At the DFT-r2SCAN level, Sc3SbO7 (space group C2221) shows a dNN(Sb–O) of 1.93 Å and a dNN(Sc–O) of 2.05 Å.

At the HSE06 with spin–orbit coupling level, the InAs/In₀.₃₇₅Al₀.₆₂₅As heterojunction on In₀.₅Al₀.₅As(001) shows an electron barrier from InAs into In₀.₃₇₅Al₀.₆₂₅As of 0.872 eV, a hole barrier from InAs into In₀.₃₇₅Al₀.₆₂₅As of 0.440 eV, a theoretical energy gap of InAs of 0.318 eV and a theoretical energy gap of In₀.₃₇₅Al₀.₆₂₅As of 1.63 eV.

According to DFT-PBEsol, Fe₂Zn₂OTe₃ (space group No. 21) has a shear sound speed (polycrystalline) of 1.563 km s⁻¹ and an elastic-constant Debye temperature TD of 190.0 K.

According to DFT-r2SCAN, SrPtSn2 (space group P21/m) has an elastic tensor component C44 of 32.5 GPa, an elastic tensor component C55 of 15.7 GPa, an elastic tensor component C66 of 26.4 GPa, an elastic tensor component C15 of -0.2 GPa, an elastic tensor component C25 of 0.5 GPa and an elastic tensor component C35 of 0.2 GPa.

At the MVS level, the (110) surface of Mg4Ag5Sn (space group P4/mmm) (4.8 Å film) shows a density of states within about 0.2 eV of the Fermi energy of 0.347 states/eV per atom.

Measurements on ZnSnAsP (alloy, I-42d) find a thermal conductivity of 2.3 W/(m K) (300 K, flash thermal diffusivity). According to Boltzmann equation in PET-MAD, on a structure that the potential relaxed and DFT didn't, ZnSnAsP (space group No. 24) (temperature: 300) has a mean lattice thermal conductivity κL at 300 K (BTE, machine learning potential) of 21.81 W/mK, a BTE-calculated κ_latt in the direction of easiest heat flow at 300 K (ML interatomic potential) of 22.66 W/mK, a min. principal κL (300 K, BTE, MLIP) of 20.63 W/mK, a max-to-min anisotropy ratio of the phonon thermal conductivity at 300 K from BTE calculations with a machine-learned force field of 1.10, a MLIP-BTE average κ_lat at 300 K with no isotope scattering of 22.62 W/mK and a mean frequency-normalised phonon linewidth at 300 K from MLIP-based Boltzmann transport of 0.80 %.

According to r²SCAN+rVV10, Rb₂MgGeBr₆ (space group No. 225) has an effective mass of electrons of 0.34 mₑ.

At the derived from AMSET without the carriers' screening of phonons (r²SCAN's bands fitted to HSE06's, with spin-orbit coupling), and from the phonons' Boltzmann equation (r²SCAN+rVV10) level, AgInTeSe (space group No. 9) shows a figure of merit zT at 600 K and optimal hole doping, with κl scaled from its 300 K value of 0.91.